First-principles data

Be4Po3Se (No. 31) | HSE06+D3 | atomic volume 21.6 Å3/atom
intermetallic MgHfIrPd (No. 216) | r2SCAN | occupation n_5d per Hf atom 3.0 | band center ε_5d − E_F of occupied Hf states -3.20 eV | occupation n_5d per Ir atom 8.2 | band center ε_5d − E_F of occupied Ir states -2.94 eV | occupation n_4d per Pd atom 9.3 | band center ε_4d − E_F of occupied Pd states -3.85 eV
barium gallium tin hydride BaGaSnH (No. 156), T = 600 K | r2SCAN | κ_lat without phonon-isotope scattering 3.4 W/mK | ρc_v 1.56 MJ/(m³ K)
K2MoO2(PO4) (No. 42) | r²SCAN+U shifted to the HSE06 gap | real part of the refractive index for E ∥ a at 589 nm 1.76 | RI at 589 nm (along b) 2.04 | n_c(589 nm) 1.78
zirconium tin oxide ZrSnO3 (No. 148) | HSE06, with r²SCAN's spin-orbit correction | calculated bandgap of the PV cell absorber 2.80 eV
WMoS4 (Pmma) | HSE06+D3 | atomic volume 16.7 Å3/atom
Cu3Au-type ScIr3, external pressure of 2 GPa | BEEF-vdW | stiffness matrix element C44 169.8 GPa | Poisson's ratio (Voigt–Reuss–Hill average) 0.298 | polycrystalline longitudinal sound velocity 4.852 km/s | transverse acoustic velocity v_T in polycrystalline form 2.604 km/s | Debye temperature derived from elastic moduli 348.4 K
lead lanthanum tin oxide PbLa2SnO6 (No. 146) | HSEsol+SOC (remark: without LO-TO splitting) | top zone-centre optical mode 603 cm⁻¹
intermetallic Sc2IrIn (No. 225) | r2SCAN | crystallographic density D_x 8.64 g cm⁻³ | energy above the lowest-energy combination of other phases 115 meV/atom | cohesive energy E_c 5.12 eV per atom | electronic density of states at the Fermi level N(E_F) 0.48 per eV per atom
tantalum tungsten oxide TaWO4 (No. 31), (100) facet, thickness t = 8.3 Å | PBEsol (remark: doubtful: this method may have relaxed the cell to another structure than the given one) | E_vac − E_F 3.53 eV
K3Nb3O6(BO3)2 (No. 157), electrons | r²SCAN + SOC | Seebeck coefficient (1e+18 cm⁻³ doping, 900 K) -658 μV/K | Seebeck coefficient (1e+19 cm⁻³ doping, 900 K) -461 μV/K | Seebeck coefficient (1e+20 cm⁻³ doping, 900 K) -272 μV/K | Seebeck coefficient (1e+21 cm⁻³ doping, 900 K) -122 μV/K
intermetallic BaCaRh2In4 (No. 38) | r2SCAN | density of states at the Fermi level 0.46 per eV per atom
calcite-type iron borate | r²SCAN+U | atomic volume 9.0 Å3/atom [observed: volume 8.95 Å³/atom (diffraction)]
Nb2O5–Ta2O5–HfO2 glass (36.9 mol% Nb2O5, 27 mol% Ta2O5, 36.1 mol% HfO2) | r²SCAN+rVV10 (remark: a learned potential made the glass; this method failed its lab check; its conductivities tend to be low) | 600 K thermal conductivity by the Allen-Feldman (AF) method 0.779 W/mK
Cr3Se2S2 (No. 12) | r2SCAN | d_NN(Cr–S) 2.39 Å | d_NN(Cr–Se) 2.59 Å
chromium manganese gallium nitride CrMn6GaN2 (No. 123) | r2SCAN | real part of the dielectric constant at a wavelength of 633 nm 5.1 | absorptive part ε_2 of the complex permittivity for 633 nm light 15
Ba2ScSbO6 (Fm-3m) | r2SCAN | energy above hull (E_hull) 0.0 meV/atom | cohesive energy E_c 5.72 eV per atom | crystallographic density D_x 6.42 g cm⁻³ | SOC-corrected formation energy -2.950 eV per atom [observed: Ba2ScSbO6 (tetragonal): density 6.54 g/cm³]
strontium lanthanum fluoride SrLa2F8 (No. 12) | r2SCAN | mean nearest-neighbour (NN) distance of lanthanum for a coordination number of 8 2.418 Å
aluminum rhodium oxide AlRhO2 (No. 194) | r2SCAN | mean combined spin moment of each Rh atom and the polarization it induces 0.36 μ_B
barium lanthanum zinc germanide BaLaZn2Ge2 (No. 164), (0001) facet, top layer a half layer of Ba, then ZnGe | r2SCAN | change in distance of the outermost Ba atoms from the slab midplane on relaxation -0.33 Å
intermetallic SrAuIn (No. 62), neutral Sr monovacancy (V_Sr), in the strontium-rich limit | r2SCAN | defect formation energy 2.36 eV
Sr2RhF7 (P21/c), (001) surface, ending in Sr over F, F and F, from the bulk band edges | HSE06 | surface ionization potential 6.64 eV
Sr3TeSe2 (No. 164), T = 600 K | r²SCAN+rVV10 | cubic force at classical thermal amplitudes (% of harmonic) 28 | percentage of the inverse lifetime of heat-carrying phonons due to four-phonon collisions 23 | 100 × κ_C/(κ_P + κ_C) 5
thallium vanadium fluoride TlVF6 (No. 166), using the TlTaF6 cell parameters | PET-MAD-S 1.6 (machine-learned potential) | lowest ω_opt(Γ) (< 0 if imaginary) -64.49 cm⁻¹